| Crystal | Symmetry | System | Method | Electron-phonon coupling parameter | Electron MFP at 300 K [nm] | experimental value |
|---|---|---|---|---|---|---|
| orthorhombic B2Os | Pmmn | pressure: 6 GPa | DFT-PBEsol | 0.456 | 7.001 | B2Os (orthorhombic, Pmmn) at ambient pressure: electron–phonon coupling constant = 0.41 (ceramic, by McMillan's formula, heat capacity and Tc) |
| NiTeZn | F-43m | - | DFT-r2SCAN | 0.220 | 10.01 | - |
| MgY2Zn | Fm-3m | - | DFT-r2SCAN | 0.503 | 2.564 | - |
| CN3Ta4 | Pm | - | DFT-r2SCAN | 1.565 | 1.626 | - |